Task: estimate the r2SCAN result for Ni5MgP3 (space group Cmcm, #63).
Answer: average volume per atom 13 A^3/atom

Q: What does r2SCAN give for Mn4NbHf (space group P-3m1, #164)?
A: The nearest-neighbour Mn–Mn distance is 2.47 Å, the shortest Nb–Mn distance is 2.91 Å and the shortest Hf–Mn distance is 2.94 Å.

Q: What does r2SCAN give for AgSO3F (space group P21, #4)?
A: The average volume per atom is 14 A^3/atom.

Q: What does r2SCAN give for Au3Cu2Pd7 (space group Fmmm, #69)?
A: The average Bader volume of Pd is 15.1 Å3, the average Bader volume of Cu is 11.2 Å3 and the average Bader volume of Au is 17.4 Å3.

Task: estimate the HSE06 result for RbSi (space group P-43n, #218).
Answer: calculated VBM–CBM gap 1.9 eV

Task: estimate the PBEsol result for the neutral Mg vacancy in FeMg2H6 (space group Fm-3m, #225) (cell size N_atoms = 36).
Answer: net spin magnetization integrated over the cell 2 μB and maximum spin magnetic moment on a single atom 0.548 μB

Task: estimate the optB88-vdW result for Lu (space group P63/mmc, #194).
Answer: bulk modulus 50 GPa
As measured, it has a bulk modulus of 47.6 GPa (CRC handbook value).

Q: What does r2SCAN give for Cu2ZnSiTe2Se2 (space group C2)?
A: The elastic constant C44 is 39.4 GPa, the elastic constant C55 is 27.1 GPa, the elastic constant C66 is 40.4 GPa, the elastic constant C15 is -11.3 GPa, the elastic constant C25 is 1.1 GPa and the elastic constant C35 is 10.5 GPa.

Q: What does r2SCAN+rVV10 give for C3H5N3O4S (space group P-1, #2)?
A: The effective mass of electrons at an angle of 23° to the normal of the (100) plane is 3.2 m₀, the effective mass mn* for electrons 13° away from the c axis is 4.9 m₀ and the me* at 3° from the (010) plane normal is 32 m₀.

Task: estimate the r2SCAN result for Fe2Pd2Au (space group C2/m).
Answer: elastic constant C44 51.7 GPa, elastic constant C55 43.2 GPa, elastic constant C66 93.8 GPa, elastic constant C15 36.3 GPa, elastic constant C25 -12.6 GPa and elastic constant C35 -32.4 GPa

Task: estimate the rVV10 result for a two-dimensional structure of SnGeSe4 (space group C2/c, #15) (1L).
Answer: E_f -0.1 eV/atom

Task: estimate the r2SCAN result for RuWTa14 (space group Cmmm, #65).
Answer: elastic constant C44 71.8 GPa, elastic constant C55 75.2 GPa and elastic constant C66 61.2 GPa

Task: estimate the r2SCAN result for In2SrO4 (space group Cmcm, #63).
Answer: average volume per atom 13 A^3/atom
In experiments on In2SrO4 (Pnma), the volume is 13.10 Å³/atom (diffraction).

Task: estimate the r2SCAN+rVV10 result for Ba2SI2 (space group R-3m).
Answer: calculated VBM–CBM gap 3.0 eV

Task: estimate the HSE06 result for TbNiSO7H3 (space group Pnma, #62).
Answer: optical dielectric constant 2.88, optical index n 1.70, birefringence 0.019, sub-bandgap reflectance 0.067 and electronic polarizability 12.0 Å³ per formula unit

Task: estimate the r2SCAN result for GaGdGe2O7 (space group P21/c, #14).
Answer: average on-site harmonic force constant for gadolinium 206 N/m, average on-site harmonic force constant for gallium 319 N/m, average on-site harmonic force constant for germanium 583 N/m and average on-site harmonic force constant for oxygen 270 N/m

Q: What does r2SCAN give for KAgS2O8 (space group P-1, #2)?
A: The average volume per atom is 14 A^3/atom.

Task: estimate the r2SCAN+U result for PdCuO2 (space group Cmme, #67).
Answer: ρ_calc 7.21 g/cc and energy relative to competing phases 17 meV atom⁻¹

Q: What does r2SCAN+rVV10 give for MgCaTe2 (space group R-3m, #166)?
A: The specific heat cv at 298 K is 0.301 kJ/(kg K).

Q: What does r2SCAN give for MnEuOS (space group P63mc, #186)?
A: The B/G ratio is 2.15, the longitudinal sound velocity is 4.42 km/s, the speed of sound (transverse waves) is 2.36 km/s, the average sound speed v_avg is 2.64 km/s, the ΘD is 296 K and the glass limit of κ_lat is 0.72 W m-1 K-1.

Task: estimate the r2SCAN result for Sr3Ru4Sn4 (space group I-43m).
Answer: occupation n_4d per Ru atom 7.6, centre of gravity of the occupied Ru 4d states with respect to the Fermi energy -2.08 eV, occupation n_5s per Sn atom 1.5, centre of gravity of the occupied Sn 5s states with respect to the Fermi energy -7.70 eV, occupation n_5p per Sn atom 3.1 and centre of gravity of the occupied Sn 5p states with respect to the Fermi energy -2.55 eV

Q: What does r2SCAN + SOC give for Cd3SeF4 (space group Cc)?
A: The SOC-corrected r2SCAN band gap is 2.09 eV.

Task: estimate the HSE06+D3(BJ) result for Bi3SbSe6 (space group R3m, #160).
Answer: lowest zone-center optical phonon frequency (negative if imaginary) 21.28 1/cm

Q: What does r2SCAN+rVV10 give for Tl2HgO2 (space group P21/c)?
A: The hull distance is 30 meV atom⁻¹, the cohesive energy of the solid is 2.84 eV/atom, the ρ_calc is 10.09 g/cc and the heat of formation with spin-orbit effects included is -0.568 eV/atom.

Q: What does r2SCAN+rVV10 give for glassy 40.5ZrO2–15.6Al2O3–24.3TiO2–19.7SiO2 (mol%) (remark: a learned potential made the glass)?
A: The constant-volume specific heat (harmonic approximation, 500 K) is 0.729 kJ/(kg K) and the constant-volume specific heat (harmonic approximation, 600 K) is 0.761 kJ/(kg K).

Q: What does r2SCAN give for Sc2RhSi2 (space group P4/mbm)?
A: The free-carrier plasma energy without interband screening is 3.24 eV, the smallest eigenvalue of the unscreened plasma frequency tensor is 2.86 eV, the position of the lowest plasmon resonance is 17.84 eV, the solar absorptance at zero transmittance is 51 %, the luminous transmittance of a 10 nm thick film is 23 % and the hyperbolic bandwidth is 0.00 eV.

Task: estimate the HSE06 result for the ZnHgMg2Te4(11-20) surface (space group P3m1, #156) (t_film = 9.0 Å).
Answer: calculated Eg^dir 2.421 eV

Q: What does PET-MAD-S 1.6 (machine-learned potential) give for Pt3Sc2Mg2 (space group R-3m, #166)?
A: The E_f is -1.1 eV/atom.

Q: What does r2SCAN+U give for the TiMnSb2O8(0 1 0) surface (space group Cmmm, #65) (top layer 2 O, then MnTiSb2O4)?
A: The atom-projected moment m of the Mn atoms closest to the surface is 4.18 μB.

Q: What does r2SCAN+rVV10 give for C14H12O5S (space group P-1, #2)?
A: The elastic constant C45 is -1.6 GPa, the elastic constant C46 is -0.2 GPa and the elastic constant C56 is 0.5 GPa.

Q: What does r2SCAN+rVV10 with HSE06 band edges give for interstitial H in As2Se3 (space group P-1, #2)?
A: The ε(+1/-1) − Ev is 0.95 eV and the Ec − ε(+1/-1) is 0.95 eV.

Task: estimate the r2SCAN result for sillenite-type Bi12SiO20.
Answer: calculated direct gap Eg^dir 3.33 eV and calculated band gap in the presence of spin-orbit coupling 2.68 eV
Experiment gives it a band gap of 3.25 eV (sillenite, single crystal).